r2SCAN meta-GGA run on Zr5Sb in C2/m finished: calculated E_gap = 0.00 eV
HSE06 hybrid DFT run on Ir2RuSr6O12 in C2/m finished: calculated E_gap = 0.00 eV
SOGGA run on WTa3B4 in P-1 finished: calculated E_gap = 0.00 eV
HISS run on K3Br2ClF6 in C2/m finished: calculated E_gap = 5.57 eV
SCAN run on GaAl2Pd3Zr3 in Amm2, Amm2 order with 50% unlike pairs finished: calculated E_gap = 0.00 eV
OFR2 run on Pt4V in I4/m finished: calculated E_gap = 0.00 eV
r²SCANh run on In2Si2O7 in C2/m, -2.4% uniaxial strain along [010], other dimensions held (remark: doubtful: the step to a band edge, which was taken from another method's bands, may not hold here) finished: calculated E_gap = 4.70 eV
HSE06 hybrid DFT run on InCd2NaS4 in I-42m finished: calculated E_gap = 2.55 eV
HSE06 hybrid DFT run on Ho3LiGeS7 in P6_3 (remark: 4f levels left out) finished: calculated E_gap = 3.02 eV
r²SCAN+rVV10 run on ZrTaS4 in P2/m finished: calculated E_gap = 0.00 eV
HSE06 hybrid DFT run on HfSbH in P-6m2 finished: calculated E_gap = 0.25 eV
HSE06 hybrid DFT run on Sc4Sr3O9 in R3 finished: calculated E_gap = 5.07 eV
HSE03+SOC run on RuNb4 in C2/m, (110)-oriented surface, 12.7 Å film finished: calculated E_gap = 0.00 eV
r²SCAN+rVV10 run on hexagonal magnesium boron nitride, -1.5% biaxial strain in the (0001) plane finished: calculated E_gap = 1.95 eV
r2SCAN meta-GGA run on Cd4Ca13O17 in P4/mmm finished: calculated E_gap = 1.84 eV
optB88-vdW run on Pt2PdGe in Fmmm, on the lattice of Pt2NiGe finished: calculated E_gap = 0.00 eV
PBEsol+DMFT run on PtNiMg4S8 in C2/m, -0.8% uniaxial strain along [100] finished: calculated E_gap = 0.00 eV
DD-RSH-CAM run on LiAgAl2Se4 in I-42m, +5.4% shear strain between [110] and [001] finished: calculated E_gap = 3.08 eV
r2SCAN meta-GGA run on Ga3CuAs2Te2 in P-4m2, +1% biaxial strain in the (110) plane, other dimensions held finished: calculated E_gap = 0.21 eV
r²SCAN+U+rVV10 run on PuCu2O6 in P-1 finished: calculated E_gap = 0.27 eV
HSE06+D3 run on sanmartinite (zinc tungstate) finished: calculated E_gap = 4.53 eV
HISS run on AuCu3-type lanthanum tristannide finished: calculated E_gap = 0.00 eV; vs experiment: band gap = 0 eV (a metal, no gap)
HSE06 hybrid DFT run on SnNiMn in P6_3/mmc finished: calculated E_gap = 0.00 eV
HSE06 hybrid DFT run on ZnMg3O4 in P3m1 finished: calculated E_gap = 3.85 eV
r2SCAN meta-GGA run on InCaSrN in Cmcm finished: calculated E_gap = 0.00 eV
BLYP run on W4Nb5 in I4/mmm, -1.5% biaxial strain in the (001) plane, other dimensions held finished: calculated E_gap = 0.00 eV
HSE06 hybrid DFT run on InMnNaBr4 in P2_1/m finished: calculated E_gap = 3.80 eV
HISS run on WTi5 in P4/mmm finished: calculated E_gap = 0.00 eV
WC run on HgSe2 in Fm-3m, on the lattice of ZnSe2 finished: calculated E_gap = 0.00 eV
HSE06 hybrid DFT run on TaRuK2O6 in Cmmm finished: calculated E_gap = 2.23 eV
r²SCAN+rVV10 run on In3CaSe4 in Pm-3m finished: calculated E_gap = 0.00 eV
HSE06 hybrid DFT run on AsP2BrO8 in C2/m finished: calculated E_gap = 3.02 eV